DFT results

Ag₃RhS₃ (silver rhodium sulfide) [R3̄c, No. 167]
functional: HSE06
calculated band gap: 1.45 eV

PbCu₂O₂ (lead copper oxide) [C2/c, No. 15], based on the r2SCAN crystal structure
functional: r2SCAN0
calculated band gap: 2.48 eV
experimental value: band gap 1.7 eV (powder, optical measurement)

BaSrAuAs (barium strontium gold arsenide) [F4̄3m, No. 216]
functional: HSE06
calculated band gap: 0.88 eV

Ge₄SSe₃ [Pm, No. 6]
functional: GW (G0W0 from PBEsol)
calculated band gap: 1.26 eV
experimental value: GeS0.25Se0.75 (alloy, Pnma): band gap 1.27 eV (nanostructure, diffuse reflectance)

Na₂KPO₄ [P2₁/c, No. 14]
functional: r2SCAN
calculated band gap: 5.06 eV

C₂₄H₂₄CuN₆O₈S₂ [P1̄, No. 2]
functional: r2SCAN+rVV10
calculated band gap: 1.01 eV

kesterite-type copper magnesium tin selenide
functional: HSE06
calculated band gap: 1.10 eV

Ga7N3SbAs3 [R3]
functional: PBEsol
calculated band gap: 0.21 eV

Y8NiTe4Se3 [R-3m]
functional: HSE06
calculated band gap: 0.00 eV

La₃LuO₆ (lanthanum lutetium oxide) [P3m1, No. 156], under 15 GPa pressure
functional: LDA
calculated band gap: 3.70 eV

Sc-Hf-Al-Rh compound Sc₃Hf₂AlRh₆ [Immm, No. 71]
functional: HSE06
calculated band gap: 0.00 eV

NaAgPdCl₆ (sodium silver palladium chloride) [P4₂nm, No. 102]
functional: HSE06
calculated band gap: 1.31 eV

Ba2Be2PuO6 [R-3m]
functional: HSE06
calculated band gap: 3.10 eV

Cu₂SCl [P3̄m1, No. 164]
functional: r2SCAN
calculated band gap: 0.00 eV

TlRuO₃ (thallium ruthenium oxide) [R3̄, No. 148]
functional: HSE06
calculated band gap: 1.22 eV

ReNb₇Ta₇RhO₄₀ [Cm, No. 8]
functional: r2SCANh
calculated band gap: 1.75 eV

β-tin [I4₁/amd, No. 141], +3% [110] uniaxial strain, lateral dimensions fixed
functional: HSE06
calculated band gap: 0.00 eV
experimental value: unstrained Sn (I41/amd): band gap 0 eV (a metal, no gap)

K3H2Br [P-3m1]
functional: HSE06
calculated band gap: 4.73 eV

AlPO₄·2H₂O [P2₁/c, No. 14]
functional: HSE06
calculated band gap: 7.61 eV

AlInN₂ (aluminum indium nitride) [P4̄m2, No. 115], +3% [100] uniaxial strain, lateral dimensions fixed
functional: r2SCANh
calculated band gap: 1.95 eV
experimental value: Al0.5In0.5N (alloy, wurtzite, P63mc): optical gap 2.56 eV (film, sputtered on sapphire, degenerate n-type 10^20-10^21 cm-3, Burstein-Moss shifted)

GeTe₂ (germanium ditelluride) [Fdd2, No. 43], biaxial ε_∥ = +1.5%, (001) plane
functional: DD-r2SCANH
calculated band gap: 1.48 eV
experimental value: GeTe2 (phase not stated): optical gap 0.82 eV (film, annealed at 100 °C, partly crystallised, Tauc plot)

Gd2Zr2O7 [Fd-3m]
functional: HSE06
calculated band gap: 4.60 eV

AuZnGe (gold zinc germanide) [F4̄3m, No. 216]
functional: r2SCAN
calculated band gap: 0.00 eV

CdAs₂ (cadmium diarsenide) [I4₁22, No. 98], uniaxial strain ∥ [001]: +1.6%
functional: r2SCAN50
calculated band gap: 2.97 eV
experimental value: unstrained CdAs2 (I4122): band gap 1.0 eV (approximate value, crystalline)

MgNiCoF₆ (magnesium nickel cobalt fluoride) [P3̄1c, No. 163]
functional: HSE06
calculated band gap: 5.22 eV

FrFeS₂O₈ [P3̄, No. 147]
functional: r2SCAN+U
calculated band gap: 2.60 eV

Ba₂AuAs₂ (barium gold arsenide) [C2/m, No. 12]
functional: HSE06
calculated band gap: 0.00 eV

Tl2CaOsO6 [C2/m]
functional: HSE06
calculated band gap: 0.40 eV

MnNb₃Se₈ (manganese niobium selenide) [P6̄m2, No. 187]
functional: r2SCAN+rVV10
calculated band gap: 0.00 eV

Tl₂CdNpS₄ (thallium cadmium neptunium sulfide) [P2/m, No. 10]
functional: r2SCAN+rVV10
calculated band gap: 0.93 eV

Y₂Sc₂AlN₅ (yttrium scandium aluminum nitride) [R3m, No. 160]
functional: r2SCANh
calculated band gap: 1.13 eV

CuRuTaO₆ (copper ruthenium tantalum oxide) [P4₂nm, No. 102]
functional: r2SCAN
calculated band gap: 0.16 eV